DFT results

DFT-r2SCAN gives LaRhSi (lanthanum rhodium silicide) [P213, No. 198] a vibrational Helmholtz free energy at 50 K of 31 meV atom⁻¹, a vibrational Helmholtz free energy at 100 K of 26 meV atom⁻¹, a vibrational Helmholtz free energy at 200 K of 4 meV atom⁻¹, a vibrational Helmholtz free energy at 298 K of -29 meV atom⁻¹, a vibrational Helmholtz free energy at 600 K of -171 meV atom⁻¹ and a vibrational Helmholtz free energy at 1000 K of -419 meV atom⁻¹.
r²SCAN+rVV10 predicts that orthorhombic ScAlN2 (110) [wurtzite (10-10)] on top of PbFCl-type LaSF (101), lattice match 3 has an interface separation energy of 1.16 J m⁻², a minimum atom–atom distance between film and substrate of 1.88 Å and an interfacial dipole of -0.780 eV.
DFT-r2SCAN predicts that the (011) facet of BaMg2O3 (barium magnesium oxide) [Immm, No. 71] (terminated by half a plane of Ba over O, from the bulk band edges) has a surface EA of -0.24 eV.
DFT-r2SCAN gives Ba3ScRu2O9 (barium scandium ruthenium oxide) [P-3m1, No. 164] a Ba 5d partial density of states at the Fermi level per eV per Ba atom of 0.025, a Sc 3d partial density of states at the Fermi level per eV per Sc atom of 0.066, a Ru 4d partial density of states at the Fermi level per eV per Ru atom of 0.84 and an O 2p partial density of states at the Fermi level per eV per O atom of 0.087.
r²SCAN+U predicts that KCuRhF6 (potassium copper rhodium fluoride) [Imma, No. 74] has an E above hull of 16 meV atom⁻¹ and a calculated density of 3.88 g/cm³.
r²SCAN+U gives Rb2CrCl5·H2O [Pnma] a V/N of 22.4 Å³ per atom. Measurements on it find a volume of 21.94 Å³/atom (295 K, diffraction).
HSE06 + SOC predicts that free carriers (electrons) in wurtzite-stannite Cu2CdSiS4 has a thermopower S with 1e+18 carriers/cm³ at 600 K of -403 μV K⁻¹, a thermopower S with 1e+19 carriers/cm³ at 600 K of -213 μV K⁻¹ and a thermopower S with 1e+20 carriers/cm³ at 600 K of -73 μV K⁻¹.
r²SCAN+rVV10 predicts that AgBi2GaO5 (silver bismuth gallium oxide) [Pcca, No. 54] has a V/N of 14.9 Å³ per atom.
PET-MAD-S 1.6 (machine-learned potential) gives LuIn2GaN4 [P3m1] a B0 of 140 GPa.
r²SCAN + SOC predicts that holes in LiN3 [C2/m] has a thermopower S with 1e+18 carriers/cm³ at 600 K of 748 μV K⁻¹, a thermopower S with 1e+19 carriers/cm³ at 600 K of 550 μV K⁻¹, a thermopower S with 1e+20 carriers/cm³ at 600 K of 354 μV K⁻¹ and a thermopower S with 1e+21 carriers/cm³ at 600 K of 181 μV K⁻¹.
a hydrogen-like model (on r²SCAN+rVV10's band mass) predicts that Ag in an interstitial position in BiIn3S4 (bismuth indium sulfide) [Cc, No. 9] (remark: a hydrogen-like estimate) has a depth of the donor charge transition level from the CBM of 0.01 eV.
r²SCAN+rVV10 predicts that RbLiUTe3 (rubidium lithium uranium telluride) [Cmcm, No. 63] has a Vzz(Rb) of 0.68 ×10²¹ V/m², a quadrupole asymmetry parameter for rubidium of 0.26, a magnitude of CQ(Rb) of 2.20 MHz, a highest-frequency Rb NQR line of 1.11 MHz, a Vzz(Li) of -0.034 ×10²¹ V/m² and a quadrupole asymmetry parameter for lithium of 0.92.
DFT-r2SCAN gives intermetallic Ba3Hg10In [Immm, No. 71] an imaginary part of the dielectric constant due to interband transitions at 0.5 eV of 89, an imaginary part of the dielectric constant due to interband transitions at 0.75 eV of 62, an imaginary part of the dielectric constant due to interband transitions at 1 eV of 40, an imaginary part of the dielectric constant due to interband transitions at 1.25 eV of 33, an imaginary part of the dielectric constant due to interband transitions at 1.5 eV of 27 and an imaginary part of the dielectric constant due to interband transitions at 2 eV of 17.
r²SCAN+rVV10 predicts that the (10-12) facet of NiAs-type vanadium monotelluride has a surface energy σ of 0.96 J m⁻².
DFT-HSE06 gives CaMg2Bi2 [P-3m1] (on the r2SCAN+rVV10 structure) a calculated minimum direct energy gap of 1.12 eV.
r²SCAN+rVV10 predicts that C10H15N3O4 [Pc, No. 7] has a dNN(H–N) of 1.02 Å, a dNN(C–H) of 1.08 Å, a dNN(O–N) of 1.24 Å, a dNN(C–O) of 1.26 Å and a dNN(C–N) of 1.35 Å.
DFT-r2SCAN gives Ca2Nb2O7 [C2/m] a mean Bader atomic volume of calcium of 12.3 Å3, a mean Bader atomic volume of niobium of 10.8 Å3 and a mean Bader atomic volume of oxygen of 18.5 Å3.
DFT-r2SCAN predicts that intermetallic PaBe13 [Fm-3c, No. 226] has a modulus of rigidity of 135 GPa, a modulus of elasticity in tension of 300 GPa, a Poisson ratio of 0.11, a calculated density of 4.35 g/cm³, an inverse volume compressibility of 127 GPa and an A^U of 0.00.
r²SCAN+rVV10 predicts that Y5Sb4S [I4/m] has a reflectance at 450 nm of 37 %, a reflectance at 550 nm of 37 %, a reflectance at 633 nm of 36 % and a reflectance at 650 nm of 36 %.
r²SCAN+U+rVV10 gives Ti3SBr4Cl3 [P3, No. 143] an exfoliation energy of 13.2 meV Å⁻², an energy cost per atom of exfoliating a layer of 55 meV atom⁻¹, a vacuum potential jump across the isolated layer of 0.26 eV, a M_tot (monolayer) of 3 μB per formula unit and a layer thickness d (between outermost atomic centres) of 2.99 Å.
DFT-HSE06 predicts that AgBa2Fe2N3 (silver barium iron nitride) [Cc, No. 9] has a heat of formation of -0.47 eV atom⁻¹.
r²SCAN+rVV10 gives Ag2CdP2S6 [C2/c, No. 15] a CBM effective mass of 0.30 m₀.
DFT (LDA) predicts that In3Ge2Bi2 [C2/m, No. 12] has a heat of formation of 0.11 eV atom⁻¹.
DFT-r2SCAN predicts that Hf3WN6 (hafnium tungsten nitride) [Pna21, No. 33] has a net spin moment of 0.00 μ_B/atom.